Calculated properties

- R-3m Ba<sub>3</sub>V<sub>2</sub>O<sub>8</sub>(0001)/Fm-3m Rb<sub>2</sub>O(111): r²SCAN+rVV10 with HSE06 band edges valence offset (film less substrate) -1.41 eV, conduction offset (film less substrate) 1.18 eV
- tristrontium tungstate (C2/m, No. 12): r²SCAN mean Bader charge (Sr) 1.62 e, mean Bader charge (W) 3.15 e, mean Bader charge (O) -1.33 e
- CN<sub>6</sub>O (Pnma, No. 62), P = 2 GPa: r²SCAN+D3(BJ) volume 11.7 Å³ per atom [expt.: CN6O (Pnma) at ambient pressure: volume 13.58 Å³/atom (150 K, diffraction)]
- CaPtZn<sub>2</sub>Ge (Imm2, No. 44): r²SCAN mean Bader basin volume (Ca) 13.9 Å³, mean Bader basin volume (Pt) 25.1 Å³, mean Bader basin volume (Zn) 16.1 Å³, mean Bader basin volume (Ge) 20.8 Å³
- Ni8HfNb15O48 (P1): r²SCAN+U bulk modulus 165 GPa
- RaSn<sub>2</sub>Cl<sub>6</sub> (C2/m, No. 12): r²SCAN+rVV10 energy above hull 40 meV/atom, cohesive energy 3.59 eV/atom, density 4.13 g/cm³, formation energy with spin-orbit coupling -1.755 eV/atom
- NiAu<sub>2</sub>Zn (Fm-3m, No. 225): r²SCAN calculated band gap with spin-orbit coupling 0.00 eV
- Sr<sub>2</sub>LaBiO<sub>6</sub> (R-3, No. 148): r²SCAN rms displacement at 298 K (Sr, c) 0.122 Å, rms displacement at 298 K (Sr, perpendicular to c) 0.095 Å, rms displacement at 298 K (La, c) 0.079 Å, rms displacement at 298 K (La, perpendicular to c) 0.074 Å, rms displacement at 298 K (Bi, c) 0.066 Å, rms displacement at 298 K (Bi, perpendicular to c) 0.061 Å
- Th3P4-type La<sub>3</sub>S<sub>4</sub>: GGA-PBE elastic constant C33 108 GPa, elastic constant C44 28.2 GPa, elastic constant C66 28.2 GPa
- KLaS2 (R-3m), (11-20) surface, 4.2 Å film: HSE12s calculated band gap 3.80 eV [expt.: KLaS2 (R-3m): optical gap 3.82 eV (at room temperature, from the photoluminescence excitation spectrum, on a lightly Eu-doped single crystal)]
- KIrS<sub>2</sub> (11-20) surface (P-3m1, No. 164), 14.7 Å thick film: HSE06 surface electron affinity 2.38 eV
- Ti<sub>5</sub>FeSb<sub>3</sub> (P6<sub>3</sub>/mcm, No. 193): r²SCAN states at the Fermi level 0.70 per eV per atom
- Rh<sub>2</sub>SnSb (Pmc2<sub>1</sub>, No. 26): r²SCAN interband ε2 (3 eV) 15, interband ε2 (5 eV) 12
- NaCaVO4 (Cmcm): r²SCAN shifted to the HSE06 gap refractive index at long wavelengths 1.84, electronic permittivity 3.40, refractive index at 589 nm 1.88, birefringence at long wavelengths 0.068, birefringence at 589 nm 0.073, Abbe number 31
- Cd<sub>2</sub>HgSe<sub>2</sub>Te (P3m1, No. 156): PET-MAD-S 1.6 (machine-learned potential) volume 31.1 Å³ per atom
- matlockite-type SrClF (P4/nmm): an optimally tuned hybrid with spin-orbit coupling calculated band gap 9.43 eV
- C<sub>22</sub>H<sub>16</sub>N<sub>2</sub>O<sub>2</sub> (P-1, No. 2): r²SCAN + SOC valence spin splitting 0.00 meV, valence spin splitting coefficient α 0.00 eV Å, conduction spin splitting 0.00 meV, conduction spin splitting coefficient α 0.00 eV Å
- ordered Cs<sub>1.5</sub>Rb<sub>0.5</sub>CdSn (Pm, No. 6): r²SCAN r2SCAN gap without the coupling 0.49 eV
- HoPdGa (101) surface (Pnma, No. 62), terminated by HoPd over Ho: r²SCAN surface energy 1.21 J/m²
- BaIrIn4 (Pmma): r²SCAN formation energy -0.48 eV per atom
- perovskite strontium hafnium sulfide (Pnma, No. 62), niobium substitutional on hafnium (NbHf): HSE06 transition level above valence band (+1/0) 1.38 eV, transition level below conduction band (+1/0) 0.94 eV, transition level above valence band (0/-1) 1.82 eV, transition level below conduction band (0/-1) 0.51 eV, transition level above valence band (-1/-2) 2.28 eV, transition level below conduction band (-1/-2) 0.05 eV
- Sr5As2P6 (C2/m), holes: HSE06 + SOC Seebeck coefficient at 300 K (doping 1e+18 per cm³) 538 μV/K, Seebeck coefficient at 300 K (doping 1e+19 per cm³) 342 μV/K, Seebeck coefficient at 300 K (doping 1e+20 per cm³) 162 μV/K, Seebeck coefficient at 300 K (doping 1e+21 per cm³) 67 μV/K
- HfCuSiAs (102) surface (P4/nmm, No. 129): GGA-PBEsol surface energy 1.50 J/m²
- Li<sub>3</sub>NpV<sub>2</sub>S<sub>6</sub> (C2/m, No. 12): r²SCAN calculated least direct gap 0.51 eV, calculated band gap with spin-orbit coupling 0.49 eV
- BaGa<sub>2</sub>As<sub>2</sub> (P2<sub>1</sub>/c, No. 14): r²SCAN+rVV10 gap slope with pressure 27.4 meV/GPa, calculated gap slope with log volume -1.20 eV, calculated least direct gap slope with log volume -1.33 eV, hydrostatic bulk modulus 44.0 GPa
- Ca<sub>5</sub>Sb<sub>3</sub>O (I4/mcm, No. 140): r²SCAN+rVV10 (remark: has imaginary modes; without LO-TO splitting) highest zone-center phonon frequency 439 cm⁻¹
- La<sub>8</sub>Ni<sub>2</sub>C (C2/m, No. 12): r²SCAN formation energy -0.14 eV per atom
- CaGaAl (P63mc): r²SCAN electrons per atom (filled shells, Ga 4s) 1.2, band centre from the Fermi level (filled shells, Ga 4s) -6.81 eV, electrons per atom (filled shells, Ga 4p) 2.7, band centre from the Fermi level (filled shells, Ga 4p) -2.59 eV, electrons per atom (filled shells, Al 3p) 2.4, band centre from the Fermi level (filled shells, Al 3p) -2.80 eV
- Nb<sub>2</sub>AgC (P6<sub>3</sub>/mmc, No. 194): r²SCAN lowest optical phonon at the zone centre (negative if imaginary) 36.53 cm⁻¹
- diamond cubic silicon (Fd-3m, No. 227), complex of a substitutional phosphorus impurity and a substitutional zinc impurity (PSi–ZnSi): HSE06 (remark: shallow levels aren't counted) highest stable charge 0 e, lowest stable charge -1 e
- keutschite (AgCu<sub>2</sub>AsS<sub>4</sub>): r²SCAN largest longitudinal e 0.21 C/m², largest longitudinal d 3.2 pC/N, largest shear d 7.2 pC/N, size of hydrostatic d 0.0 pC/N, largest longitudinal g 25.4 mV m/N, largest thickness coupling k2 0.3 %
- Y<sub>2</sub>W (I4/mmm, No. 139), P = 4 GPa: GGA-PBEsol (remark: doubtful: it relaxed to a cell whose proportions differ from the given one's by over 8%) lowest optical phonon at the zone centre (negative if imaginary) 110.9 cm⁻¹